DFT results

compound, space group, theory, 50 K vibrational entropy [J/(mol K)], 100 K vibrational entropy [J/(mol K)], 200 K vibrational entropy [J/(mol K)], 298 K vibrational entropy [J/(mol K)], 600 K vibrational entropy [J/(mol K)], 1000 K vibrational entropy [J/(mol K)], expt.
RbIO4 (rubidium periodate), I41/a, r2SCAN meta-GGA, 28.8, 70.8, 132.6, 177.0, 267.6, 340.2, -
Cs2(N3)Br, P4/mbm, r2SCAN+rVV10, 51.0, 111.0, 185.4, 232.8, 322.8, 393.6, -
RuHfTe, F-43m, r2SCAN meta-GGA, 8.7, 33.6, 75.0, 102.6, 153.6, 191.4, -
Pb2HgCrO6, P-1, r2SCAN+rVV10, 52, 119, 221, 295, 447, 568, -
Cr4AlAgSe8, F-43m, r2SCAN meta-GGA, 43, 144, 323, 448, 682, 858, -
FeAl (iron monoaluminide), P4/mmm, r2SCAN meta-GGA, 2.8, 11.8, 32.8, 49.2, 81.8, 106.8, -
GeSb4S7, P21/m, r2SCAN+rVV10, 65, 162, 319, 426, 628, 779, -
Sc2P3N7, P-421m, r2SCAN meta-GGA, 4, 23, 83, 143, 294, 431, -
CaLaAgTe3, P21/m, r2SCAN+rVV10, 46.8, 117.0, 209.4, 266.4, 369.6, 445.8, -
ZnCuAgGeTe4, I-4, r2SCAN+rVV10, 63.2, 147.2, 265.6, 340.8, 478.4, 579.2, -
GeTa2O6, Cc, r2SCAN meta-GGA, 12.6, 46.8, 120.6, 182.7, 317.7, 426.6, -
orthorhombic TcSrO3, -, r2SCAN meta-GGA, 6.5, 27.5, 72.0, 108.5, 185.0, 246.0, -
Mn2VO3(PO4), Cm, r2SCAN+U, 13, 53, 135, 206, 361, 492, -
ordered Ga0.875Al0.125As, F-43m, r2SCAN meta-GGA, 6.4, 20.4, 45.4, 63.0, 96.4, 121.6, -
AlAsTe, Pca21, r2SCAN meta-GGA, 10.2, 33.3, 72.6, 99.6, 150.0, 187.8, -
Ba3LaRhO6, R-3c, r2SCAN meta-GGA, 28, 90, 206, 295, 472, 609, -
Cd2Cu2Ba2S5, C2/m, r2SCAN meta-GGA, 67, 167, 318, 418, 604, 742, -
CoCrSe2, Pmm2, r2SCAN+rVV10, 15.6, 46.0, 97.6, 133.2, 200.4, 250.8, -
Li2SiO3, Cmc21, r2SCAN meta-GGA, 1.8, 12.0, 45.0, 78.0, 159.6, 229.2, "standard entropy 79.9 J/(mol K) (orthorhombic, 298 K)"
V5Te4, C2/m, r2SCAN meta-GGA, 28.8, 100.8, 221.4, 303.3, 455.4, 569.7, -
TiSrTeO6, P-31c, r2SCAN meta-GGA, 13.5, 45.9, 112.5, 171.9, 304.2, 412.2, -
LiFeO2 (lithium iron(III) oxide), Pna21, r2SCAN+U, 2.8, 13.2, 40.4, 66.4, 125.2, 173.6, "LiFeO2 (Fm-3m): standard entropy 75.36 J/(mol K) (298 K, adiabatic calorimetry)"
ScPO4 (scandium phosphate), P63mc, r2SCAN meta-GGA, 22.2, 46.8, 90.0, 125.4, 205.8, 275.4, -
half-Heusler SnPdTi, -, r2SCAN meta-GGA, 8.4, 30.9, 70.5, 97.5, 148.2, 186.0, -
Ag2CdSiSe4, I-42m, r2SCAN+rVV10, 75.2, 152.8, 262.4, 335.2, 470.4, 571.2, -
Al2Nb3C, P4132, r2SCAN meta-GGA, 4.8, 28.2, 85.2, 132.0, 226.2, 300.6, -
Cu2SiTe3, Cc, r2SCAN+rVV10, 35.4, 90.0, 172.2, 227.4, 328.8, 404.4, -
C7H6N4Zn, C2/c, r2SCAN+rVV10, 22, 58, 124, 182, 340, 506, -
Ni4MgO8, R-3m, r2SCAN+U, 5, 27, 96, 172, 355, 511, -
Zn2InTaN4, Pmn21, r2SCAN meta-GGA, 13.6, 48.8, 116.0, 170.4, 289.6, 387.2, -
CuLuO2, R-3m, r2SCAN meta-GGA, 13.2, 36.0, 74.4, 104.0, 166.0, 215.2, -
V2TiC2, Immm, r2SCAN meta-GGA, 1.5, 11.5, 42.5, 73.0, 144.0, 203.5, -